formula  symmetry  experiment  method  remark  E_f [eV atom⁻¹]
Sr2CaSbCl3  P4/mmm  -  PBEsol+D3  -  -2.1
hexagonal Laves phase HfAl2  -  -  LDA  -  -0.5
Ca2AgIn  Fm-3m  -  r2SCAN  -  -0.4
YLuBiO2  I4mm  -  HSE06  -  -2.8
Zr3Cu5  P21  -  r2SCAN  -  -0.1
BaCaAg2As2  P-3m1  -  r2SCAN  -  -0.9
NiAg2In  I4/mmm  -  HSE06  -  0.0
C14H10Cl4  P21  -  r²SCAN+rVV10  -  -0.1
Ru2AgCu5  P4/mmm  -  PBEsol  -  0.3
Pt2Al3  P-3m1  formation enthalpy = -475 kJ/mol (quoted from the de Boer and Pretorius compilations)  HSE06  -  -1.1
KLiInBr3  P21/m  -  r²SCAN+rVV10  -  -1.4
Ba2PN3  Cmcm  -  r2SCAN  -  -1.0
Fe5Si3  Cmmm  Fe5Si3 (P63/mcm): formation enthalpy = -244.8 kJ/mol  r2SCAN  -  -0.2
EuSiN2  I-42d  -  r2SCAN  -  -1.3
TiVSi  P4/nmm  -  PBEsol  -  -0.7
Fe2Co3Al  P-3m1  -  r2SCAN  -  -0.3
marcasite-type OsP2  Pnnm  formation enthalpy = -31.5 kcal/mol (298 K)  AM05  -  -0.6
Hf4C3S  Cmmm  -  rMS-RPBEl  -  -1.0
MnBi2AlO6  R3  -  r2SCAN  -  -1.9
InZrN2  P4/mmm  -  PET-OMat-S (machine-learned potential)  -  -0.6
LaZnAl  P63mc  -  PET-MAD-S 1.6 (machine-learned potential)  doubtful: it relaxed to a cell whose proportions differ from the given one's by over 8%  -0.5
TiCo2P2  P-3m1  -  SevenNet-l3i5 (machine-learned potential)  -  -0.9
LiIrF5  C2/c  -  r2SCAN  -  -2.1
Sc6InGaAl4N12  Cm  -  PET-OMAD-S+D3(BJ) (machine-learned potential)  -  -1.4
MgRh4Zn2Ge  P4/mmm  -  r2SCAN  -  -0.6
Sr2Rh4SnBi3  P-4m2  -  r2SCAN  -  -0.5
A-type praseodymium(III) oxide  P-3m1  formation enthalpy = -432.5 kcal/mol (hexagonal, 298 K)  r2SCAN  -  -3.5
ordered Cd0.6Hg0.4Te  R3m  -  PBEsol+D3  -  -0.2
cuprous oxide  Pn-3m  formation enthalpy = -168.6 kJ/mol, or -0.5825 eV/atom (cuprite, 298 K)  r²SCAN+rVV10  -  -0.5
Ba3Al3NbSi2O14  P321  -  HSE06  -  -3.1
Sc6CP2Se3  C2/m  -  r2SCAN  -  -1.7
CuTaF8  C2/m  -  r²SCAN+rVV10  -  -2.6